Manganese
First electron affinity: no stable anion

Iron
First electron affinity: 0.15 eV

Cobalt
First electron affinity: 0.66 eV

Nickel
First electron affinity: 1.16 eV